Computed values

Compound; Space group; Case; Method; Result; experimental value
Mn2RuAl; #216; -; r²SCAN; "mean Mn Bader volume 12.3 Å3; mean Ru Bader volume 23.1 Å3; mean Al Bader volume 7.7 Å3"; -
Sc3InO6; #146; -; r²SCAN; atomic volume 11.9 Å³ per atom; -
CoRuSi; #62; ruthenium-99 Mössbauer spectra; r²SCAN; ηQ(Ru) 0.44; -
Ag4I3Cl; Pm-3m; -; vdW-DF3-opt2; atomic volume 26.4 Å³ per atom; -
rutile SnO2; P42/mnm; -; vdW-DF3-opt1; calculated Eg (direct) 1.024 eV; band gap = 3.54 eV (tetragonal, 300 K)
Ni9Si4B2; I-42m; -; r²SCAN; "distance between nearest boron atoms 2.06 Å; shortest Ni–B bond length 2.15 Å; shortest Ni–Si bond length 2.23 Å"; -
Sn3As2P2; #216; temperature: 300; Boltzmann equation in PET-MAD, on a structure that the potential relaxed and DFT didn't; "average lattice thermal conductivity at 300 K from the Boltzmann transport equation with a machine-learned potential 10.06 W/m·K; lattice thermal conductivity along the most conductive direction at 300 K from the Boltzmann transport equation with a machine-learned potential 10.06 W/m·K; LTC in the most thermally resistive direction at 300 K from the phonon Boltzmann equation with MLIP force constants 10.06 W/m·K; max-to-min anisotropy ratio of the phonon thermal conductivity at 300 K from BTE calculations with a machine-learned force field 1.00; average isotopically pure lattice thermal conductivity at 300 K (BTE, machine-learning potential) 10.43 W/m·K; average phonon broadening relative to mode frequency at 300 K from the BTE with a machine-learning force field 0.70 %"; -
MgTaPt2; -; thin film exposing the (110) face, approximately 12 Å thick; GGA-PBEsol; work function φ 4.51 eV; -
clinoenstatite-type MgGeO3; -; Sb_Ge; DD-RSH-CAM; "trap level Et − Ev (0/+1) 4.84 eV; trap depth Ec − Et (0/+1) 1.80 eV; trap level Et − Ev (-1/0) 5.16 eV; trap depth Ec − Et (-1/0) 1.47 eV"; -
Hf12In3Al; P4/mmm; -; r²SCAN; "colour parameter L* 81; a* 2; b* (CIELAB color) 4; CIELAB chroma C* 5"; -
CuNb; #221; with the lattice vectors of CuHf; GGA-PBEsol; "average distance from each atom to its closest neighbor 2.764 Å; Nb-site bond length averaged over the 8 nearest neighbours 2.764 Å"; -
CuTaS3; #62; (102) surface, outermost layer Cu, subsurface S, S, S, Ta, Ta, S and Cu, from the bulk band edges; r²SCAN; surface ionization energy 5.28 eV; -
Cu3SbSe3; #62; -; PBE0; "lattice constant a 8.050 Å; b 10.622 Å; c-axis lattice parameter 6.937 Å"; a = 7.987, b = 10.614, c = 6.837 Å (diffraction, on the paper's own axes)
MnRu5Ga6; Immm; -; r²SCAN; magnetic moment per atom 0.00 μB per atom; -
Heusler Ni2HfAl; #225; -; r²SCAN; compression modulus 174 GPa; -
Ca2MgPd4Sb3; #115; Ca_Sb[0] (5-fold site), relative to the pure elements, supercell of 30 atoms; r²SCAN; E_form 1.18 eV; -
Cu2FeO4; #74; -; HSE; calculated smallest direct band-gap energy Eg,dir 1.66 eV; -
alpha-quartz GeO2; #152; -; r²SCAN; wavenumber of the highest-lying longitudinal polar phonon 965 cm-1; -
ScRuIrGa; #216; -; r²SCAN; "Ga 4s electron count per atom (filled states) 1.1; Ga 4s-band center vs. EF (occupied states) -7.04 eV; Ga 4p electron count per atom (filled states) 2.2; Ga 4p-band center vs. EF (occupied states) -3.41 eV"; -
CaSnWO6; #163; -; r²SCAN; "√⟨u²⟩ per Cartesian component for Ca at 298 K 0.092 Å; √⟨u²⟩ per Cartesian component for Sn at 298 K 0.078 Å; √⟨u²⟩ per Cartesian component for W at 298 K 0.077 Å; √⟨u²⟩ per Cartesian component for O at 298 K 0.090 Å"; -
BaCu2CoSe4; #40; -; HSE; calculated single-spin-channel band gap 2.55 eV; -
CuInCl4; #82; -; r2SCAN+rVV10; "average Cu Bader charge 0.66 e; average In Bader charge 1.66 e; average Cl Bader charge -0.58 e"; -
Sr2CuO2Cl2; I4/mmm; -; r2SCAN0; formation enthalpy -2.45 eV per atom; -
Sr4MnSnO8; P4/mmm; -; r2SCAN+U; magnetic moment per atom 0.00 μB per atom; -